DFT results

- In₃CrO₆ (indium chromium oxide) in Ia3̄: r²SCAN+U+rVV10 formation energy -2.0 eV/atom
- AgSb₂S₃Cl(101̄) surface in P2₁/m: DFT-r2SCAN E_surf 0.3 J m⁻²
- Y₂PtAl₆Ge₄ (yttrium platinum aluminum germanide) in R3̄m: DFT-r2SCAN Bader partial charge averaged over Y sites 1.68 e, Bader partial charge averaged over Pt sites -4.54 e, Bader partial charge averaged over Al sites 1.86 e, Bader partial charge averaged over Ge sites -2.49 e
- TaNi4Al3 in P4/mmm: r²SCAN+rVV10 crystal density 8.30 g/cm^3, energy relative to the most stable decomposition products 47 meV atom⁻¹, atomization energy per atom 5.41 eV/atom, Fermi-level density of states 0.53 per eV per atom
- CaCl2 in P42/mnm, (100) surface, ending in Cl over Ca: r²SCAN+rVV10 mean of the two principal surface stresses (tension positive) 0.4 N/m
- Li₂GeTe₃ in Imm2: DFT-r2SCAN crystal density 4.282 g/cm^3, average nearest-neighbor distance ⟨dNN⟩ 2.625 Å, cell parameter a 4.290 Å, lattice parameter b 13.18 Å, c-axis length 6.439 Å, average of the 4 shortest interatomic distances from the Li site 2.742 Å
- Ni-Pt compound NiPt in P4/nmm: DFT-r2SCAN spectral extent of optical hyperbolicity 0.00 eV, average interband dielectric loss factor ε″ over the 800–2500 nm band 54
- Y₂CoIrSi₄ (yttrium cobalt iridium silicide) in Amm2: DFT-r2SCAN density of states at the Fermi level with spin-orbit coupling 0.41 per eV per atom, E_coh (SOC) 5.59 eV/atom
- KLu2FeO6 in R-3: DFT-HSE06 calculated energy gap 2.5 eV
- Y6Al2SiS14 in P3: an estimate of Ce³⁺'s light (r²SCAN+U ΔSCF and a learned potential's force constants, scaled to measurement) estimated Ce³⁺ 5d→4f emission energy 2.49 eV
- BaSr in Cmmm: DFT-r2SCAN G 6.1 GPa, Young's modulus 15.3 GPa, Poisson ratio (ν) 0.25, crystal density 3.03 g/cm^3, bulk modulus under hydrostatic loading 10.4 GPa, universal elastic anisotropy index 2.1
- Sr₃Fe₂OsO₉ (strontium iron osmium oxide) in P3̄m1: r²SCAN+U Drude plasma energy ħΩ_p 1.33 eV, Fermi velocity vF (rms) 1.66 ×10⁵ m/s, ρ·λ 48.3 ×10⁻¹⁶ Ω m², minimum plasma frequency 0.06 eV, max. plasma freq. 1.62 eV, product of bulk resistivity and mean free path (ρ0λ) along the optimal axis 32.2 ×10⁻¹⁶ Ω m²
- W-Co compound WCo₂ in Fd3̄m, spin-unpolarized: WC calculated energy gap 0.0 eV
- sulvanite-type Cu₃TaS₄ in P4̄3m, tantalum antisite on the copper site (TaCu), at the chemical potential limit most favorable to the defect: r²SCAN with HSE06 band edges defect formation energy with EF halfway between the VBM and CBM 3.50 eV
- Mo-Rh compound MoRh₂ in Immm: MACE-MPA-0 (machine-learned potential) lowest optical-branch frequency at the BZ center (negative for an imaginary mode) 105.6 1/cm
- TaIrAl in Cmcm, (112) surface: DFT-r2SCAN E_surf 2.3 J m⁻²
- Au-Ga-Al compound Au₅GaAl in Imma: DFT-r2SCAN Al 3p orbital occupancy per atom 2.4, mean energy of the filled aluminum 3p states measured from the Fermi level -4.76 eV
- Na₄Ga₃Ge₃O₁₂I sodalite: DFT-r2SCAN formation energy -2.0 eV/atom
- NiAu₂(CN)₈·8H₂O in P1̄: r²SCAN+rVV10 elastic constant C11 21.8 GPa, elastic constant C12 13.8 GPa, elastic constant C13 18.3 GPa, elastic constant C22 26.9 GPa, elastic constant C23 17.9 GPa, elastic constant C33 79.2 GPa
- ZnGaAlO₄ (zinc gallium aluminum oxide) in Imma: DFT-r2SCAN average phonon frequency of the Zn atoms 199 1/cm, average phonon frequency of the Ga atoms 248 1/cm, average phonon frequency of the Al atoms 418 1/cm, average phonon frequency of the O atoms 503 1/cm
- Sr₆AlSi₂ (strontium aluminum silicide) in C2/m: DFT-r2SCAN Bader partial charge averaged over Sr sites 1.16 e, Bader partial charge averaged over Al sites -2.22 e, Bader partial charge averaged over Si sites -2.03 e
- pyromorphite (Pb₅(PO₄)₃Cl): DFT-r2SCAN calculated minimum direct band gap 4.05 eV, calculated energy gap including spin-orbit interaction 3.41 eV
- LiCuCO3 in P21/c, Cu vacancy, in the growth that favours it most: r²SCAN with HSE06 band edges (remark: further charges may be stable) defect formation energy with EF halfway between the VBM and CBM -0.65 eV
- Co-Hf-In compound Co₂HfIn in Fm3̄m: DFT-r2SCAN In 5p orbital occupancy per atom 2.7, mean energy of the filled indium 5p states measured from the Fermi level -3.40 eV
- Sr-Ni-Sn compound SrNiSn₃ in Pmn2₁: DFT-r2SCAN 450 nm reflectance 57 %, 550 nm reflectance 62 %, 633 nm reflectance 62 %, 650 nm reflectance 61 %
- HfZrO4 in Pc, Ta on Hf's site next to Y on Zr's site, an ordered alloy: PBE0 binding energy Eb for (Ta_{Hf}-Y_{Zr})⁺¹ from Ta_{Hf}⁺¹ + Y_{Zr}⁰ (energy released on pairing) 0.14 eV, binding energy Eb for (Ta_{Hf}-Y_{Zr})⁰ from Ta_{Hf}⁺¹ + Y_{Zr}⁻¹ (energy released on pairing) 0.26 eV, binding energy Eb for (Ta_{Hf}-Y_{Zr})⁻¹ from Ta_{Hf}⁰ + Y_{Zr}⁻¹ (energy released on pairing) 0.13 eV
- Cs₂AgInCl₆ double perovskite, hole carriers: r²SCAN with spin–orbit coupling Seebeck coefficient α for a doping density of 1e+18/cm³ at 600 K 716 μV K⁻¹, Seebeck coefficient α for a doping density of 1e+19/cm³ at 600 K 518 μV K⁻¹, Seebeck coefficient α for a doping density of 1e+20/cm³ at 600 K 319 μV K⁻¹, Seebeck coefficient α for a doping density of 1e+21/cm³ at 600 K 122 μV K⁻¹
- Ba-Ga-Bi compound BaGaBi in P3m1: DFT-HSE06 calculated minimum direct band gap 0.73 eV, calculated energy gap including spin-orbit interaction 0.05 eV, calculated Eg^dir (with SOC) 0.28 eV
- Sr2Pd5As4 in Fmmm: DFT-r2SCAN Sr 4d partial density of states at the Fermi level per eV per Sr atom 0.23, Pd 4d partial density of states at the Fermi level per eV per Pd atom 0.28, As 4s partial density of states at the Fermi level per eV per As atom 0.043, As 4p partial density of states at the Fermi level per eV per As atom 0.52
- Pb₂Sb₂Te₅ in P3̄m1: r²SCAN+rVV10 E_above_hull 10 meV atom⁻¹, atomization energy per atom 2.98 eV/atom, crystal density 7.17 g/cm^3, ΔHf (incl. SOC) -0.236 eV/atom
- TaO2At in Cmcm: r²SCAN shifted to the HSE06 gap with spin–orbit coupling n∞ 2.76, ε∞ 7.64, index of refraction n for 589 nm light 2.76, Δn (long-wavelength limit) 0.027, birefringence Δn at 589 nm 0.226, photon energy at which the direct absorption coefficient reaches 1 μm⁻¹ 1.28 eV
- BaWN₃ (barium tungsten nitride) in P1, carbon atom occupying a nitrogen lattice site (CN) (site 6 of 6), 16.7% C substitution: DFT-PBEsol (remark: doubtful: the moment doesn't fit the electron count, so bands are partly filled on this k-mesh) net μ_spin per cell 0.743 μB, maximum local spin moment 0.079 μB